DFT results

r²SCAN+rVV10 run on anti-K2NiF4-type Ba4Sb2O finished: m*_DOS,e = 0.29 mₑ, lightest principal electron mass = 0.19 mₑ, heaviest principal electron mass = 0.84 mₑ, energy separation to the next conduction band at the CBM = 0.54 eV, valence-band DOS effective mass = 1.03 mₑ, hole effective mass in the lightest direction = 0.26 mₑ
DFT (PBEsol) run on rock salt CaSe in Fm-3m finished: mean phonon thermal conductivity κph at a temperature of 300 K = 14.97 W/(m·K), mean κ_lat of the monoisotopic crystal at room temperature = 16.29 W/(m·K)
r²SCAN+rVV10 with independent particles and HSE06's gap run on K3Au(N3)2 in P-3m1, gap: HSE06, wavelength: 589, thickness: 500 finished: independent-particle electronic dielectric constant = 3.50
r2SCAN meta-GGA run on Ho3Hg intermetallic in I-4 (remark: 4f levels left out) finished: calculated band gap = 0.00 eV
r²SCAN+U run on RbFeF4 (rubidium iron fluoride) in P4/mbm finished: ρ = 3.89 g/cm3
HSE06 hybrid DFT run on CuHgSCl in Pmma finished: calculated band gap = 2.05 eV [experimental value: CuHgSCl (orthorhombic): band gap 1.52 eV (298 K)]
rev-vdW-DF2 run on VTiC (vanadium titanium carbide) in R3m finished: N(E) within ~0.2 eV of EF = 0.891 states/eV per atom, mean Fermi velocity ⟨vF⟩ = 2.650 10⁵ m/s
r²SCAN+U run on MnSnO3 (manganese tin oxide) in R3c finished: magnetization M = 0.00 μB/atom
r2SCAN meta-GGA run on Cu4TiSe4 (copper titanium selenide) in P-43m (remark: without LO-TO splitting) finished: highest phonon wavenumber at q = 0 (without LO–TO splitting) = 331 cm^-1
r²SCAN+U run on MnO2 in Pbcn finished: magnetization M = 0.00 μB/atom
r2SCAN meta-GGA run on NaLiZnO2 in C2/m (remark: or more) finished: effective hole mass mh* along the direction of largest mass = 50 mₑ
r²SCAN+D3(BJ) run on BaScO2I in Cmcm finished: directionally averaged hole effective mass (harmonic mean) = 0.780 mₑ
DFT (PBEsol) run on NbIn in I41/amd, on the lattice of NbAl finished: calculated band gap = 0.00 eV
r2SCAN meta-GGA run on Sr2ZnO2Cl2 in I4/mmm finished: V/N = 18.1 Å³/atom
DFT (PBE) run on Li3SeS2 in P4/mmm, at 15 GPa finished: V/N = 12.9 Å³/atom
rev-vdW-DF2 run on PbSnO2 (lead tin oxide) in P4mm, atomically thin sheet, 1 layer thick finished: E_form = -1.26 eV atom⁻¹
r²SCAN+rVV10 run on NaIn2Cl3 (sodium indium chloride) in Cmmm finished: V/N = 26.6 Å³/atom
DFT (PBEsol) run on iron pyrite (FeS2) finished: V/N = 12.6 Å³/atom [experimental value: volume 13.25 Å³/atom (diffraction)]
r²SCAN+rVV10 run on Ra2TlN in Cmcm finished: E_form = -0.40 eV atom⁻¹
r²SCAN+rVV10 run on MnSbO4 in I41md finished: magnetization M = 0.67 μB/atom
PET-OMat-S (machine-learned potential) run on TiSiC2 in R3m finished: E_form = -0.07 eV atom⁻¹
DFT (PBEsol) run on γ-TiAl finished: a = 2.795 angstrom, cell length c = 4.040 angstrom, ρ = 3.938 g/cm3, average nearest-neighbor distance = 2.795 angstrom [experimental value: TiAl (tetragonal P4/mmm): a = 2.831, c = 4.067 Å (phase in multiphase Ta-doped Ti-Al alloy, XRD Rietveld refinement); TiAl (γ, P4/mmm): density 3.7 g/cm³]
r2SCAN meta-GGA run on IrPdB in Fdd2 finished: V/N = 12.4 Å³/atom [experimental value: volume 12.26 Å³/atom (diffraction)]
PBE+D3(BJ) run on romarchite (SnO), atomically thin sheet, 3L finished: cleavage energy = 0.58 J/m²